LaAgMo2O8 (I-4, no. 82); r2SCAN; hull distance: 0.0 meV/atom; atomization energy per atom: 5.75 eV per atom; theoretical density: 5.63 g/cm^3
In3AlAs2Sb2 (P3m1, no. 156), -1% strain applied along the [0001] axis; PET-OMAD-S (machine-learned potential); frequency of the lowest Γ-point optical mode (negative values denote imaginary frequencies): 26.41 cm-1
Ru3IrGa4 (Pmmm); r2SCAN; interband ε2 at 0.5 eV: 40; interband ε2 at 0.75 eV: 13; interband ε2 at 1 eV: 6.7; interband ε2 at 1.25 eV: 4.6; interband ε2 at 1.5 eV: 4.0; interband ε2 at 2 eV: 6.5
Cd/GaP(110) stack; r2SCAN; specific interface energy γi: 0.724 J/m2
SrY2O4 (Pnma), gap: HSE06, wavelength: 589, thickness: 500; r²SCAN with independent particles and HSE06's gap, at long wavelengths; static refractive index in the independent-particle approximation: 1.905; independent-particle birefringence Δn in the long-wavelength limit: 0.034
CoFeRhSe4 (P4122, no. 91); r2SCAN; electric field gradient Vzz at Rh: -2.97 ×10²¹ V/m²; EFG asymmetry (Rh): 0.00
CoPd3 (P63/mmc, no. 194); r2SCAN; V/N: 14.2 A^3/atom
Cu2ZnSiTe3S (Cm, no. 8); r²SCAN with spin–orbit coupling (remark: The undoped crystal's own electrons and holes change the coefficient by 10 μV/K or more up to 10¹⁸ per cm³ at 600 K and up to 10¹⁹ at 900 K, and the second set's often at heavier doping and lower temperature too. Those values, of which some even have their sign reversed, hang on the gap, and on giving electrons and holes the same relaxation time. r2SCAN usually makes a gap too narrow. HSE06 gives these bands a gap of 1.02 eV); undoped Seebeck coefficient along the best-conducting direction at room temperature: 91 μV/K; undoped Seebeck coefficient along the best-conducting direction at 600 K: -22 μV/K; undoped Seebeck coefficient along the best-conducting direction at 900 K: -54 μV/K; thermoelectric power of the undoped crystal along its second-best conducting axis at room temperature: -308 μV/K; thermoelectric power of the undoped crystal along its second-best conducting axis at 600 K: -164 μV/K; thermoelectric power of the undoped crystal along its second-best conducting axis at 900 K: -122 μV/K
Mg6RhPd2 (P-3m1); r2SCAN; minimum Mg–Rh interatomic distance: 2.55 Å; minimum Mg–Pd interatomic distance: 2.69 Å
BaAuAlGe2 (I4mm); r2SCAN; occupation n_4s per Ge atom: 1.6; centre of gravity of the occupied Ge 4s states with respect to the Fermi energy: -8.14 eV; occupation n_4p per Ge atom: 3.0; centre of gravity of the occupied Ge 4p states with respect to the Fermi energy: -2.88 eV
Zr5Pb3S(0001) (P63/mcm, no. 193), outermost layer Zr2S, subsurface Zr3Pb3 and, on the other side, outermost layer Zr3Pb3, subsurface Zr2S; r2SCAN; average surface energy: 1.40 J/m2; mean tensile surface stress τ (in-plane average): 1.1 N/m
Tl3Cd2F7 (I4/mmm, no. 139); r2SCAN; hull distance: 18 meV/atom; atomization energy per atom: 3.39 eV per atom; theoretical density: 7.40 g/cm^3; E_form (SOC): -2.128 eV per atom
BaSrRuNbO6 (P63/mmc, no. 194); PBEsol+DMFT at 600 K, paramagnetic; largest single-axis instantaneous local moment from dynamical mean-field theory: 1.28 μ_B; DMFT long-time local moment along one axis in the paramagnetic state, maximum over sites: 0.04 μ_B; paramagnetic DMFT band gap: 0.2 eV
Ba4TiSb4 (P42/nmc, no. 137), titanium interstitial, defect formation energy minimized over growth conditions; r²SCAN+rVV10 with HSE06 band edges; formation energy at the VBM for charge state -2: 4.73 eV
HfO2 (Pca21), Hf vacancy; PBE0 (remark: v_Hf(-4) may not be converged; v_Hf can rearrange into a lower defect); transition level ε(2-/4-) measured from the VBM: 2.37 eV
Sr2MnO3 (Pnma); r2SCAN; spin-spiral stabilization energy relative to the most stable collinear configuration: 0.0 meV per magnetic atom; fractional lowering of the spin-twist energy by competing exchange: 5 %; spin-spiral turn angle between the closest neighbors that turn, measured from collinear alignment: 0.00 °; turn angle per unit length of the magnetic spiral: 0 ° per nm
SiP (C2/m, no. 12), -1.5% strain applied along the [010] axis; r²SCAN+D3(BJ) (remark: without LO-TO splitting); highest phonon wavenumber at q = 0 (without LO–TO splitting): 560 cm-1; vs experimental value: unstrained SiP (Cmc21): highest zone-centre phonon = 554 cm⁻¹ (polarised Raman)
Cs2CdZrS4 (Fddd, no. 70); HSE06; calculated Eg^dir: 3.97 eV; calculated band gap including spin-orbit coupling: 3.95 eV
NbZn3/AlN(000-1) stack; r2SCAN; specific interface energy γi: 1.93 J/m2
Y2AgO4 (I4/mmm, no. 139); r2SCAN; V/N: 13.3 A^3/atom
Mn2O(PO4) (C2/c, no. 15); r²SCAN+U; net magnetization: 0.00 μ_B/atom
LaPtSi (I41md, no. 109); r2SCAN; D(EF): 0.63 per eV per atom
Ba2SiTe4 (P21/m, no. 11), hole-type charge carriers; HSE06 with spin–orbit coupling; thermoelectric power at room temperature and a carrier density of 1e+18 cm⁻³: 432 μV/K; thermoelectric power at room temperature and a carrier density of 1e+19 cm⁻³: 242 μV/K; thermoelectric power at room temperature and a carrier density of 1e+20 cm⁻³: 98 μV/K; thermoelectric power at room temperature and a carrier density of 1e+21 cm⁻³: 20 μV/K
gruzdevite (Cu6Hg3Sb4S12); r²SCAN with spin–orbit coupling; valence-band spin splitting: 0.00 meV; linear-in-k valence-band spin-splitting parameter: 0.15 eV Å; conduction-band spin splitting: 0.00 meV; k-linear conduction-band spin-splitting coefficient: 0.08 eV Å
C6H24N4O8 (P-1); r²SCAN+rVV10; ⟨q_Bader⟩(C): 0.57 e; ⟨q_Bader⟩(H): 0.40 e; ⟨q_Bader⟩(O): -1.24 e; ⟨q_Bader⟩(N): -0.78 e
CaPb2Hf3O9 (Cmmm, no. 65); PBEsol; conduction-band effective mass: 0.56 m0
Ca2BiO4 (Fd-3m); r2SCAN; ∂Eg/∂p: -4.0 meV/GPa; calculated band gap volume deformation potential: 0.43 eV; calculated logarithmic volume derivative of the minimum direct bandgap: 0.66 eV; logarithmic derivative of the magnetic moment with respect to volume: 0.29; bulk modulus B: 107 GPa
tetragonal ThOTe(001)/tetragonal AgIn5Se8(001) interface; r²SCAN+rVV10; work of separation W_sep: 0.435 J/m2; d_min (film–substrate): 2.88 Å; interface dipole Δ: -0.0488 eV
Co4Ni7Cu (P-3m1, no. 164); r2SCAN; (ρλ)_max (worst transport axis): 14.2 ×10⁻¹⁶ Ω m²; transport spin polarization: 42 %
La6Ge2TeSe3 (C2/m); r²SCAN+rVV10; DOS at EF with SOC: 0.35 per eV per atom
LaNiCu2Ga (Imm2, no. 44); r2SCAN; interband ε2 at 3 eV: 10; interband ε2 at 5 eV: 5.1
RbNaCdTe2 (I-4m2); r²SCAN+rVV10; minimum Cd–Te interatomic distance: 2.94 Å; minimum Na–Te interatomic distance: 2.94 Å; minimum Rb–Te interatomic distance: 3.92 Å